DFT results

TlCs2Br5 in Pnma, no. 62 by HSE06 → theoretical bandgap energy 2.06 eV
CoCa2Si in P4/nmm, no. 129 by r2SCAN → bulk elastic modulus 34 GPa
NiMg2O3 in Immm, no. 71 by r2SCAN+U → first-neighbor distance r(Mg–O) 2.09 Å, first-neighbor distance r(Ni–O) 2.10 Å
AgScF4 in Cmmm by r2SCAN shifted to the HSE06 gap → photon energy at which the direct absorption coefficient reaches 1 μm⁻¹ 5.49 eV, theoretical offset of the absorption onset above the band gap 0.89 eV, photon energy at which the direct absorption coefficient reaches 10 μm⁻¹ 6.19 eV, absorption coefficient at 589 nm from direct transitions 0.00 per μm, ideal solar cell efficiency for a 0.5 μm thick absorber with direct absorption only 0.0 %
In3Au4Sb3Bi2 in Cm, no. 8, Bi-site Pb (next to 4 Au and 6 Sb), 1 in 6 by r2SCAN (remark: doubtful: it includes the strain energy of another functional's geometry) → substitution energy -0.35 eV
OsNdSi3 in I4mm, no. 107 by r2SCAN → unscreened Drude ħω_p 4.25 eV, lowest principal unscreened plasma frequency 3.84 eV, energy of the lowest plasmon mode 17.68 eV, fraction of incident sunlight absorbed by an opaque specimen 44 %, luminous transmittance T_lum for a 10 nm thin film 18 %, hyperbolic bandwidth 0.00 eV
Ga2Al3N5 in Imm2, at 10 GPa by r2SCAN → lowest optical-branch frequency at the BZ center (negative for an imaginary mode) 135.1 cm⁻¹, directionally averaged lattice thermal conductivity κ_L at 300 K 131.2 W/(m K), isotopically pure lattice thermal conductivity κ_pure at 300 K, averaged over x, y and z 140.0 W/(m K)
Al4CoRu3 in I4/mmm, no. 139, +0.5% biaxial strain in the (110) plane by PBEsol → average volume per atom 12.8 Å3/atom
Bi4Ca2Sr3 in P2_1/c, no. 14 by r2SCAN+rVV10 → mean atoms-in-molecules (AIM) charge on Sr 1.37 e, mean atoms-in-molecules (AIM) charge on Ca 1.37 e, mean atoms-in-molecules (AIM) charge on Bi -1.71 e
CdGa2Te4 (cadmium gallium telluride) in R-3m, no. 166 by optB86b-vdW → net magnetization 0.00 μ_B/atom
CuGdCsS3 in Cmcm, no. 63 by r2SCAN+rVV10 → first-neighbor distance r(Cu–S) 2.28 Å, first-neighbor distance r(Gd–S) 2.72 Å, first-neighbor distance r(Cs–S) 3.54 Å
AsP5 in Cm, P vacancy, site 2a at 0.04 0 0.49, in the growth that favours it most by r2SCAN+rVV10 with HSE06 band edges → defect formation energy ΔH_D,q (q = 0, E_F = E_V) 1.83 eV, defect formation energy ΔH_D,q (q = -1, E_F = E_V) 1.88 eV
Al2Si2O7 in Fdd2 by HSE06 → average volume per atom 10.3 Å3/atom
scheelite-type calcium wolframate by HSE06 → average volume per atom 13.2 Å3/atom [expt.: volume 13.04 Å³/atom (298 K, diffraction)]
LaYNi4 in F-43m by r2SCAN → absorption cross section per unit volume of a small sphere in water from 400 to 700 nm 13 μm²/μm³, absorption cross section per unit volume of a small sphere in water from 700 to 1350 nm 4.3 μm²/μm³
IrFeMn6 in P4/mmm, no. 123 by r2SCAN → rigidity modulus 84.1 GPa, E 206 GPa, Poisson ratio 0.22, calculated density 8.79 g/cm^3, hydrostatic bulk modulus 124 GPa, universal anisotropy 1.0
Ga3Al2BP6 in Pmm2, no. 25 by r2SCAN → lowest optical-branch frequency at the BZ center (negative for an imaginary mode) 77.22 cm⁻¹
Ta2MgB6 in P6/mmm, no. 191 by r2SCAN → average volume per atom 9.1 Å3/atom
LaYAgZn in P4mm by r2SCAN → rigidity modulus 26.0 GPa, E 68.2 GPa, Poisson ratio 0.31, calculated density 6.64 g/cm^3, hydrostatic bulk modulus 59.6 GPa, universal anisotropy 0.46
Ag3ClI2 in Imm2, no. 44 by PBEsol → lowest optical-branch frequency at the BZ center (negative for an imaginary mode) 21.15 cm⁻¹
Mo3Ge in P63/mmc by PBEsol → theoretical bandgap energy 0.00 eV [expt.: Mo3Ge (Pm-3n): band gap 0 eV (a metal, no gap)]
Ni4ZrP2 in P4_2/mnm, no. 136, (211)-oriented surface, no spin by r2SCAN → vacuum work function 4.52 eV
YCd2AsO6 in R3 by r2SCAN → direction-averaged hole mass m_h (harmonic mean) 2.797 m_e
C22H14Br2N2 in Pnc2 by r2SCAN+rVV10 → formation energy 0.06 eV/atom